Calculated properties

monoclinic double perovskite CaMoO$_{6}$Sr$_{2}$ by GW (G₀W₀@r²SCAN) => theoretical VBM–CBM gap 4.28 eV; vs experimental value: band gap 2.7 eV (powder, diffuse reflectance)
As$_{2}$Co$_{3}$Ge [#189] by r2SCAN => bulk elastic modulus 147 GPa
Br$_{8}$RbV$_{2}$ [#2] by r²SCAN+U+rVV10 => rubidium electric field gradient (V$_{zz}$) -1.99 ×10²¹ V/m², Rb quadrupolar asymmetry parameter η$_{Q}$ 0.79, modulus of the rubidium nuclear quadrupole coupling e²Qq/h 6.42 MHz, highest-frequency Rb NQR line 3.53 MHz
As$_{3}$Ba$_{2}$InPd$_{4}$ [#115] by r2SCAN => ω$_{p}$ 3.76 eV, rms Fermi velocity ⟨v_F²⟩^(1/2) 4.39 ×10⁵ m/s, λ × ρ$_{0}$ 16.4 ×10⁻¹⁶ Ω m², minimum plasma frequency 2.28 eV, maximum Drude plasma frequency 4.32 eV, figure of merit ρλ along the optimal transport axis 12.7 ×10⁻¹⁶ Ω m²